Calculated properties

formula  symmetry  system  functional  remark  result  measured
Mg2Pt4Si3  Cmce  -  r2SCAN meta-GGA  -  shortest Pt–Si bond length 2.39 Å; shortest Mg–Pt bond length 2.81 Å  -
Cs2PtF6  P-3m1  -  r2SCAN meta-GGA  -  cell volume per atom 19 Å³/atom  -
Zr2MnFeIr2Al2  P-4m2  -  r2SCAN+rVV10  doubtful  minimum optical phonon frequency ω_min at the Γ point (imaginary modes negative) 86.23 1/cm  -
YAs3S6  P2_1/m  -  r2SCAN+rVV10 shifted to the HSE06 gap  -  refractive index at 589 nm for light polarized at 30° to a 3.06; refractive index at 589 nm at 44° to the c axis 3.81; RI at 589 nm (along b) 4.07  -
NbIn3  I4/mmm  -  r2SCAN meta-GGA  -  minimum optical phonon frequency ω_min at the Γ point (imaginary modes negative) 87.42 1/cm  -
LuAsSe  Pnma  -  r2SCAN+SOC  The undoped crystal's own electrons and holes change the coefficient by 10 μV/K or more up to 10¹⁹ per cm³ at 300 K, up to 10²⁰ at 600 K and up to 10²⁰ at 900 K, and the second set's often at heavier doping and lower temperature too. Those values, of which some even have their sign reversed, hang on the gap, and on giving electrons and holes the same relaxation time. r2SCAN usually makes a gap too narrow  a-axis Seebeck coefficient αa (undoped, T = 300 K) 119 μV K⁻¹; a-axis Seebeck coefficient αa (undoped, T = 600 K) 261 μV K⁻¹; a-axis Seebeck coefficient αa (undoped, T = 900 K) 277 μV K⁻¹; Seebeck coefficient along b at zero doping and T = 300 K -52 μV K⁻¹; Seebeck coefficient along b at zero doping and T = 600 K -95 μV K⁻¹; Seebeck coefficient along b at zero doping and T = 900 K -125 μV K⁻¹  -
In7S10  R32  -  r2SCAN+rVV10  -  avg. Bader vol. (In) 18.9 Å3; avg. Bader vol. (S) 31.3 Å3  -
amorphous Ta79Cu15Ti6  -  -  r2SCAN meta-GGA  a learned potential made the glass; some cells are partly ordered  mass density (ρ) 14.8 g/cc  -
TiNb2CN2  P-3m1  -  HSEsol  -  cell volume per atom 10 Å³/atom  -
isoferroplatinum (FePt3)  -  neutral missing Pt atom, Pt-rich  r2SCAN meta-GGA  -  unrelaxed E_form 1.76 eV  -
Co2Pt3Zn  P4/mmm  -  r2SCAN meta-GGA  -  interband contribution to ε2 at 0.5 eV 46; interband contribution to ε2 at 0.75 eV 41; interband contribution to ε2 at 1 eV 31; interband contribution to ε2 at 1.25 eV 27; interband contribution to ε2 at 1.5 eV 28; interband contribution to ε2 at 2 eV 23  -
Nb5Si  Cmmm  -  r2SCAN meta-GGA  -  Nb 4d electron count per atom (filled states) 4.2; DOS-weighted average of E − EF over occupied Nb 4d states -1.89 eV; Si 3p electron count per atom (filled states) 2.9; DOS-weighted average of E − EF over occupied Si 3p states -3.37 eV  -
BaNdMn2O6  P4/mmm  -  r2SCAN+U  -  450 nm reflectance 8 %; 550 nm reflectance 15 %; 633 nm reflectance 21 %; 650 nm reflectance 21 %  -
HfAlSi  P3_212  -  N12  -  formation enthalpy -0.4 eV per atom  -
amorphous alumina with a largely disordered IrTi overlayer, with 4.5 interfacial O atoms per nm²  -  -  r2SCAN with HSE06 band edges  a learned potential made the glass; doubtful  Schottky barrier Φp 3.971 eV  -
WMn4Ru  F-43m  -  r2SCAN meta-GGA  -  nearest-neighbour Mn–Mn distance 2.36 Å; shortest Mn–Ru bond length 2.78 Å; shortest W–Mn bond length 2.78 Å  -
Pr5Sn4  Pnma  -  r2SCAN meta-GGA  -  N(EF) 0.44 per eV per atom  -
GaGeTe (gallium germanium telluride)  R-3m  -  r2SCAN+rVV10 and r2SCAN  -  wavenumber of the most intense infrared band 180 1/cm; integrated IR intensity (strongest peak) 209 km/mol; total integrated IR intensity 232 km/mol; maximum polar-mode LO frequency ωLO 276 1/cm  -
CrIr2  Pnma  -  r2SCAN meta-GGA  -  K0 268 GPa  -
Na2Mn(SeO4)2·2H2O  P21/c  -  r2SCAN+U  -  magnetic transition temperature from mean-field theory (MFT) 13 K; Weiss constant θ -13 K  -
AgSbF6 (silver hexafluoroantimonate)  Ia-3  S atom occupying a F lattice site  r2SCAN with HSE06 band edges  further charges may be stable  (0/−1) charge transition level above the VBM 2.27 eV; (0/−1) charge transition level below the CBM 1.47 eV  -
LaCoAl  P2_1/c  -  r2SCAN meta-GGA  -  plasma frequency ωp 2.17 eV; vF,rms 2.50 ×10⁵ m/s; ρ·λ 28.4 ×10⁻¹⁶ Ω m²; lowest plasma frequency ωp 1.91 eV; maximum plasma frequency 2.40 eV; ρλ product along the best axis 23.1 ×10⁻¹⁶ Ω m²  -
BaMnSb2O8  C2/m  ferromagnetic alignment  HSE06 hybrid DFT  -  largest on-site spin moment 2.935 μ_B  -
CrRh4Al3  Pmmm  -  r2SCAN meta-GGA  -  shortest Rh–Al bond length 2.55 Å; shortest Cr–Rh bond length 2.59 Å  -
Sn2Ge2C3  R3m  -  PET-OMAD-S (machine-learned potential)  -  formation enthalpy 0.8 eV per atom  -
MgAlON  Pca2_1  -  r2SCAN meta-GGA  -  maximum squared thickness-shear coupling factor 13.5 %; maximum e31,f 1.28 C m⁻²; largest piezoelectric energy harvesting (PEH) figure of merit 20.6 GPa  -
Mo3B2  P4/mbm  inner-shell 3d electrons of Mo atoms, reference: molybdenum, in space group 229  r2SCAN meta-GGA  -  core-electron binding energy (CEBE) measured from the Fermi level 227.99 eV; core-level binding energy shift 0.09 eV; initial-state contribution to the core-level shift 0.20 eV; final-state contribution to the core-level shift -0.11 eV  -
C54 titanium digermanide  -  -  r2SCAN meta-GGA  -  cell volume per atom 16 Å³/atom  volume = 15.97 Å³/atom (diffraction)
amorphous Sn0.6Hf0.4O2 on 4H-SiC  -  -  r2SCAN with hybrid band edges  a learned potential made the glass; this method failed a lab check: barrier for electrons  conduction-edge offset (Sn0.6Hf0.4O2 relative to 4H-SiC) -1.071 eV  -
h-MgO  P63/mmc  +0.75% biaxial strain in the (11-20) plane  HSE06 hybrid DFT  -  theoretical band gap 5.0 eV  unstrained MgO (Fm-3m): band gap = 7.7 eV (approximate)
KNi2Se2  I4/mmm  -  DFT-LDA  -  average DOS within approximately ±0.2 eV of the Fermi level 1.035 states/eV per atom  -
Li5HF4  R-3m  Zn substituting for Li (site 2 of 3), 1 in 20  HSE06 hybrid DFT  doubtful: it includes the strain energy of another functional's geometry  substitution energy E_sub 3.8 eV  -